Simulation summary

silver copper indium selenide (AgCuIn₂Se₄) (I-4, no. 82) by r2SCAN+rVV10 (remark: without LO-TO splitting) → top optical phonon 216 cm-1
lithium mercury bromide (Li₂HgBr₄) (I-42m, no. 121), at 0.5 GPa by r2SCAN (remark: without LO-TO splitting) → top optical phonon 330 cm-1
intermetallic CoNi₃ (I4/mmm, no. 139) by r2SCAN (remark: without LO-TO splitting) → top optical phonon 280 cm-1
Ga₃BN₂P₂ (P3m1, no. 156) by r2SCAN (remark: without LO-TO splitting) → top optical phonon 864 cm-1
Hf₂V₂CN₃ (P4/mmm, no. 123) by SevenNet-0 (machine-learned potential) (remark: without LO-TO splitting) → top optical phonon 533 cm-1
IrAsO₄ (C2/c, no. 15) by MACE-MPA-0 (machine-learned potential) (remark: without LO-TO splitting) → top optical phonon 689 cm-1
B5N3PAs (Imm2) by PBEsol (remark: without LO-TO splitting) → top optical phonon 1021 cm-1
CaGa2Se2S2 (Cccm) by r2SCAN (remark: without LO-TO splitting) → top optical phonon 381 cm-1
CdHg3Zn2Se6 (P3m1) by r2SCAN (remark: without LO-TO splitting) → top optical phonon 228 cm-1
P₂O₃ (Fdd2, no. 43) by r2SCAN (remark: without LO-TO splitting) → top optical phonon 999 cm-1
cesium gallium antimonide (Cs₂GaSb₂) (Pnma, no. 62) by r2SCAN+rVV10 (remark: without LO-TO splitting) → top optical phonon 250 cm-1
monoclinic SiAs (C2/m, no. 12) by r2SCAN+rVV10 (remark: without LO-TO splitting) → top optical phonon 521 cm-1
MnMoO₃(SeO₃)·H₂O (P-1, no. 2) by r2SCAN+U (remark: without LO-TO splitting) → top optical phonon 3485 cm-1
EuGe2-type BaSi₂, +1.2% uniaxial strain along [0001] by PET-OMat-S (machine-learned potential) (remark: without LO-TO splitting) → top optical phonon 393 cm-1; vs experimental value: BaSi2 (orthorhombic, Pnma): highest zone-centre phonon 486 cm⁻¹ (film, Raman microscopy)
intermetallic Ti₅Ir (Cmmm, no. 65) by HSE06 (remark: without LO-TO splitting) → top optical phonon 274 cm-1
Ta₄SnC₂P (P-6m2, no. 187) by HSEsol (remark: without LO-TO splitting) → top optical phonon 684 cm-1
sodium thallium cerium chloride (NaTlCeCl₆) (P-31c, no. 163) by r2SCAN+rVV10 (remark: has imaginary modes; without LO-TO splitting) → top optical phonon 297 cm-1
intermetallic Ba₆MgLi (I4/mmm, no. 139) by PET-OMat-S (machine-learned potential) (remark: without LO-TO splitting) → top optical phonon 204 cm-1
orthorhombic CsPbBr3 (Pnma) by r2SCAN+rVV10 (remark: without LO-TO splitting) → top optical phonon 157 cm-1
PdCoO₂ delafossite by PET-OMat-S (machine-learned potential) (remark: without LO-TO splitting) → top optical phonon 679 cm-1; vs experimental value: highest zone-centre phonon 730 cm⁻¹ (delafossite, single crystal)
silver iridium fluoride (Ag₂IrF₆) (C2/m, no. 12) by PBEsol+U (remark: has imaginary modes; without LO-TO splitting) → top optical phonon 562 cm-1
intermetallic Ag₃Pt₅ (Amm2, no. 38), on the lattice of Ag3Au5 by MACE-MPA-0 (machine-learned potential) (remark: without LO-TO splitting) → top optical phonon 137 cm-1
indium aluminum arsenide (In₆AlAs₇) (I-4m2, no. 119) by PBEsol (remark: without LO-TO splitting) → top optical phonon 336 cm-1
SbS₂ (C2/m, no. 12), -1% biaxial strain in the (001) plane by rVV10 (remark: without LO-TO splitting) → top optical phonon 443 cm-1